First-principles data

| Crystal | Space group | System | Theory | Remark | Calculated VBM–CBM gap [eV] | measured |
|---|---|---|---|---|---|---|
| rutile tin dioxide | P4₂/mnm | +3% biaxial strain parallel to (001) | mBJ | - | 2.61 | unstrained SnO2 (rutile, P42/mnm): band gap 3.5 eV |
| Al₄As₃P | P-43m | - | PBEsol | - | 1.22 | - |
| germanium selenide | Cmcm | - | HSE06 | - | 0.79 | GeSe (Pnma): band gap 1.08 eV (powder, optical reflectance) |
| zinc-blende CdSe | F-43m | +2.4% biaxial strain in the (001) plane | vdW-DF-cx | - | 0.46 | unstrained CdSe (sphalerite, F-43m): band gap 1.7 eV (300 K, direct) |
| Tl₄BeO₂F₂ | C2 | - | DD-r²SCANH with spin-orbit coupling | - | 2.26 | - |
| Hg₃SSeTe | P3m1 | +0.8% biaxial strain parallel to (0001) | PBE | - | 0.00 | - |
| antifluorite dicalcium germanide | - | - | GW (G0W0 from PBE) | - | 1.13 | - |
| Li₃Mg₄TaO₈ | Cm | - | GW (G0W0 from r²SCAN) | - | 5.96 | - |
| La₂CdBi₄ | I-4m2 | NM calculation | r2SCAN | - | 0.00 | - |
| TbRhSn | P-62m | - | PBE | 4f levels left out | 0.00 | - |
| B1 barium telluride | - | - | GW (G0W0 from PBE) | - | 2.54 | - |
| Ruddlesden-Popper Sr₃Fe₂O₆ | I4/mmm | - | HSE06 | - | 3.35 | - |